Compound, Space group, System, Method, Remark, Result, experiment
trizinc diantimonide (Zn3Sb2), C2/m, -, r2SCAN+rVV10, -, DOS at the Fermi level (SOC included) 0.014 per eV per atom, -
Mg4MnBi2Te2, P3m1, -, r2SCAN+rVV10, -, bulk modulus B_0 29 GPa, -
CaAu2Sn3, C2/m, -, r²SCAN, -, spectral width of the indefinite-permittivity range 0.00 eV; avg. Im ε_inter for λ from 800 to 2500 nm 48, -
AlNbHf2, Cmcm, -, r²SCAN, -, theoretical density 10.26 g/cc; formation energy with respect to competing phases 25 meV per atom; cohesion energy 5.93 eV/atom; DOS at E_F 0.67 per eV per atom, -
Hg2OI, C2/c, -, r2SCAN+rVV10 shifted to the HSE06 gap, -, refractive index at 589 nm normal to the ab plane 2.71; real part of the refractive index for E ∥ b at 589 nm 2.98; refractive index for 589 nm light polarised parallel to the a-axis 3.37, -
CrSrF5, C2/c, -, r2SCAN+U, -, first moment of the normalized strontium partial phonon density of states 149 cm-1; first moment of the normalized chromium partial phonon density of states 340 cm-1; first moment of the normalized fluorine partial phonon density of states 285 cm-1, -
MoVZnO4, C2/c, -, r2SCAN+U, -, largest spin magnetic moment in an atom-centered sphere 1.69 μ_B; average spin splitting within 1 eV below the valence band maximum 0.067 eV; mean spin splitting ⟨ΔE_s⟩ of the empty bands (lowest 1 eV) 0.093 eV; energy difference E_non-AM − E_AM between the most stable non-altermagnetic and altermagnetic orders 14 meV per magnetic atom, -
Ga2RuSr, R-3m, -, r²SCAN, -, atomic volume 21.9 Å3/atom, -
VGa2NiO6, C2/c, -, r2SCAN+U, -, elastic tensor component C44 91.7 GPa; elastic tensor component C55 70.8 GPa; elastic tensor component C66 56.8 GPa; elastic tensor component C15 9.4 GPa; elastic tensor component C25 19.5 GPa; elastic tensor component C35 -16.9 GPa, -
CaNb2O4, Pbcm, "O vacancy, site 4d at 0.49 0.64 0.25", r2SCAN with HSE06 band edges, -, "zero-phonon line for hole capture in charge state -1 1.41 eV; relaxation energy for hole capture in charge state -1 0.28 eV; average phonon energy for hole capture in charge state -1 54 meV; lower bound on the electron–phonon coupling strength (Huang–Rhys S) for hole capture at defect charge -1 5.2; ΔE_b (classical, nonradiative hole capture, q = -1) 1.16 eV; peak photon energy emitted if hole capture by the -1 charge state is radiative 1.13 eV", -
InKBr3, P-3, -, r2SCAN+rVV10, -, atomic volume 33.3 Å3/atom, -
KCa2TaO5, Immm, -, CAM-B3LYP, without LO-TO splitting, highest phonon wavenumber at q = 0 (without LO–TO splitting) 765 cm-1, -
FeSi2, P4/mmm, +1% uniaxial strain along [001], GGA-PBEsol, -, atomic volume 12.4 Å3/atom, unstrained FeSi2 (P4/mmm): volume 12.47 Å³/atom (diffraction)
V2Br3Cl, C2/m, -, HSE, -, highest V on-site moment magnitude within atom-centered spheres 2.51 μ_B, -
Ca6Se5S, C2/m, -, r2SCAN+rVV10, -, phonon cutoff frequency 288 cm-1; frequency of the highest longitudinal optical (LO) mode at the Γ point 288 cm-1; mean vibrational frequency 163 cm-1; T_D derived from the average phonon frequency 312 K; width of the widest forbidden frequency range between phonon bands 0 cm-1; zero-point energy 30.2 meV per atom, -
MnSbSe2I, C2/m, evaluated at temperature T = 300 K, r2SCAN+rVV10, -, force from third-order IFCs as % of that from second-order IFCs at classical thermal displacements 20; percent 4-phonon contribution to τ⁻¹ of heat-carrying phonons 10; percentage contribution of tunneling to thermal conductivity 17, -
calcium ferrite-type Rh2NaO4, -, -, r²SCAN, -, reflectance at 450 nm 30 %; reflectance at 550 nm 26 %; reflectance at 633 nm 22 %; reflectance at 650 nm 21 %, -
CoCaLiF6, P-31c, -, r²SCAN, -, theoretical density 3.47 g/cc; formation energy with respect to competing phases -4 meV per atom; cohesion energy 4.62 eV/atom, -
HfSiO4, I41/amd, Al on Si's site next to N on O's site, HSE, -, binding energy for E_F at midgap (energy cost of separating the pair) -1.03 eV; binding energy for E_F at the CBM (energy cost of separating the pair) -1.03 eV; binding energy for neutral defects (energy cost of separating the pair) 1.21 eV, -
SrRuOsO6, P312, -, HSE, -, calculated electronic band gap 1.33 eV, -
PdTi4S8, I-4m2, "(110) slab, 9.9 Å thick film", TM, doubtful, vacuum work function 5.35 eV, -
V2Fe3Al, P4/mmm, -, GGA-PBEsol, -, atomic volume 11.3 Å3/atom, -
NiInF6, P-1, -, r2SCAN+U, -, shear modulus G 31.3 GPa; Young's modulus of elasticity 73.8 GPa; Poisson coefficient 0.18; theoretical density 4.83 g/cc; bulk modulus 34.5 GPa; elastic anisotropy (universal index) 4.0, -
Mg6ZrO8, Fm-3m, "Mg vacancy, in the growth that favours it most", r2SCAN with HSE06 band edges, "The perfect crystal gains by a distortion that a defect or a carrier set off in another calculation, so it is probably unstable at 0 K, and these numbers are for the undistorted form", formation energy (E_F = E_g/2) -0.07 eV, -